Computed values

TiCuAl2 (P4/mmm) was studied in DFT (PBE), where its computed band-gap energy equals 0.00 eV.

Within revTPSS, LiIrGa2 (Fm-3m) is found to have an average DOS within approximately ±0.2 eV of the Fermi level of 0.367 states/eV per atom and an avg. Fermi velocity v$_{F}$ of 8.450 10⁵ m/s.

Within r2SCAN meta-GGA, CsLiWO$_{4}$ (I$\bar{4}$, tetragonal) is found to have a mean atomic volume of 20.6 A^3/atom.

Within HSE06 hybrid DFT, Li$_{5}$CuSbAs (Pmma, orthorhombic) is found to have a computed smallest valence-to-conduction band separation at the same k-point of 1.34 eV.

Within r2SCAN meta-GGA, BeZrN$_{2}$ (P3m1, trigonal) is found to have an electronic part of the relative permittivity (ε$_{el}$) of 7.36, a min. optical phonon freq. of 214 cm⁻¹, a highest phonon frequency at Γ with the non-analytical term correction of 1036 cm⁻¹, a largest principal refractive index of 2.85 and a maximum principal-axis Born charge Z* for Zr of 6.09 e.

Within r²SCAN+rVV10, CsW$_{4}$S$_{8}$ (P$\bar{6}$m2, hexagonal) is found to have an E$_{form}$ of -0.92 eV atom⁻¹.

Within DFT (PBEsol), CuAl$_{2}$ (P4/mmm, tetragonal) (fixed IrAl$_{2}$ cell) is found to have a computed band-gap energy of 0.00 eV. In the lab, unstrained CuAl2 (CuAl2 type, I4/mcm) shows a band gap of 0 eV (a metal, no gap).

CsRbTc$_{2}$I$_{6}$ (Fm$\bar{3}$m, cubic) was studied in r²SCAN+rVV10, where its ρ equals 4.91 g/cm³, its energy relative to competing phases equals 253 meV per atom and its cohesive energy equals 2.98 eV atom⁻¹.

Within r2SCAN meta-GGA, cubic BaZrO$_{3}$ (Pm$\bar{3}$m, cubic) is found to have a ρ of 6.18 g/cm³, an energy relative to competing phases of -52 meV per atom and a cohesive energy of 6.85 eV atom⁻¹. Experiment gives BaZrO3 (Pm-3m) a density of 6.26 g/cm³ (cubic, theoretical density).

Within r2SCAN meta-GGA, Lu$_{2}$Mo$_{2}$Ni$_{15}$ (R$\bar{3}$m, rhombohedral) is found to have a ρ of 9.96 g/cm³, an energy relative to competing phases of 35 meV per atom, a cohesive energy of 4.90 eV atom⁻¹ and a D(E$_{F}$) of 0.91 per eV per atom.

Within r²SCAN+rVV10, BaSnS2 (P21/c) is found to have a hole effective mass in the heaviest direction of 3.40 m₀, a vertical energy spacing from the valence band edge to the next band below of 0.17 eV, a smallest splitting between the lowest and next conduction bands near the conduction band minimum of 0.00 eV and a smallest energy separation to the next band among states near the valence band maximum of 0.00 eV.

A 2D sheet of AgP$_{2}$BiSe$_{6}$ (R$\bar{3}$, rhombohedral) (1 monolayer) was studied in PET-MAD-S 1.6+D3(BJ) (machine-learned potential), where its cleavage energy E$_{cl}$ equals 0.30 J/m^2.

rhombohedral Sb was studied in DFT (PBEsol), where its Drude plasma energy ħω_p averaged over directions equals 2.486 eV, its Drude plasma frequency for light polarized in the basal plane equals 2.705 eV, its Drude plasma frequency for light polarized along c equals 1.974 eV, its (ρλ)_avg over directions equals 73.04 10⁻¹⁶ Ω m² and its basal-plane ρλ equals 67.25 10⁻¹⁶ Ω m².

CoGe2 (Fm-3m) was studied in r2SCAN meta-GGA, where its E$_{form}$ equals -0.01 eV atom⁻¹.

Ru2BeAl (Fm-3m) was studied in DFT (PBE), where its ρ equals 8.01 g/cm³, its energy relative to competing phases equals 114 meV per atom, its cohesive energy equals 5.49 eV atom⁻¹ and its D(E$_{F}$) equals 0.91 per eV per atom.

KGdPt$_{5}$Cd$_{2}$ (R$\bar{3}$m, rhombohedral) was studied in r2SCAN meta-GGA, where its ρ equals 12.96 g/cm³, its cohesive energy equals 4.59 eV atom⁻¹ and its D(E$_{F}$) equals 0.43 per eV per atom.

CrB-type ScSi (Cmcm, orthorhombic) was studied in r²SCAN+rVV10, where its ρ equals 3.37 g/cm³, its energy relative to competing phases equals -78 meV per atom, its cohesive energy equals 5.41 eV atom⁻¹ and its D(E$_{F}$) equals 0.48 per eV per atom. As measured, ScSi (Cmcm) has a density of 3.363 g/cm³ (X-ray).

Cr$_{2}$SbBi (P$\bar{6}$m2, hexagonal) was studied in PET-OMat-S (machine-learned potential), where its lowest zone-centre optic mode frequency (negative when imaginary) equals 104.2 cm⁻¹.

zinc blende ZnS (biaxial ε$_{∥}$ = +1.2%, (001) plane) was studied in DFT (PBE) (remark: without LO-TO splitting), where its highest phonon wavenumber at q = 0 (without LO–TO splitting) equals 260 cm⁻¹. Experimentally, unstrained ZnS (F-43m) has a highest zone-centre phonon of 277 cm⁻¹ (Raman scattering at room temperature).

LaScO$_{3}$ (P$\bar{6}$m2, hexagonal) (at a pressure of 1.5 GPa) was studied in B3LYP, where its computed smallest direct gap equals 3.773 eV. As measured, LaScO3 (Pnma) at ambient pressure has a band gap of 6.0 eV (onset of optical conductivity).

ScRh$_{3}$Si$_{2}$ (P6/mmm, hexagonal) was studied in DFT (PBE), where its ρ equals 7.27 g/cm³, its energy relative to competing phases equals 66 meV per atom, its cohesive energy equals 5.96 eV atom⁻¹ and its D(E$_{F}$) equals 0.29 per eV per atom.

Within r2SCAN meta-GGA, the GaN cell with 1 extra C, 2 missing N and net charge −1 (structure ID 50469e) is found to have a total energy change from the initial state of 0.13 eV.

Within DFT (PBE), K$_{2}$LiVS$_{4}$ (Fddd, orthorhombic) is found to have a ρ of 2.04 g/cm³, an energy relative to competing phases of -18 meV per atom and a cohesive energy of 3.82 eV atom⁻¹.

TaW2Nb (F-43m) (on the lattice of TaW2Mo) was studied in DFT (PBEsol), where its electron-phonon coupling constant λ equals 0.373.